* Cu3AsS4 (Pmn21, no. 31): r2SCAN meta-GGA heat capacity at constant volume (50 K) 52.8 J/(mol K), heat capacity at constant volume (100 K) 109.6 J/(mol K), heat capacity at constant volume (200 K) 164.0 J/(mol K), heat capacity at constant volume (298 K) 181.6 J/(mol K), heat capacity at constant volume (600 K) 195.2 J/(mol K), heat capacity at constant volume (1000 K) 197.6 J/(mol K) [expt.: heat capacity = 190 J/(mol K) (298.15 K, quasi-adiabatic calorimetry)]
* Be5Pd6Li (Immm, no. 71): r2SCAN meta-GGA energy above the ground-state hull 0.0 meV atom⁻¹, E_coh 4.35 eV/atom, density of states at the Fermi level 0.23 per eV per atom, bare Sommerfeld coefficient 6.6 mJ/(mol K²), crystallographic density D_x 8.49 g/cm^3
* Zr2Mn3Ga (R-3m): r2SCAN meta-GGA energy above the ground-state hull 23 meV atom⁻¹, E_coh 4.29 eV/atom, density of states at the Fermi level 0.71 per eV per atom, bare Sommerfeld coefficient 10.02 mJ/(mol K²), crystallographic density D_x 6.86 g/cm^3
* Ca2SrS3 (P-3m1, no. 164): DFT (PBEsol) isobaric heat capacity C_p at room temperature 141.84 J/(mol K), entropy at 298.15 K 180.36 J/(mol K), directionally averaged long-wavelength refractive index 2.260, n_e − n_o 0.004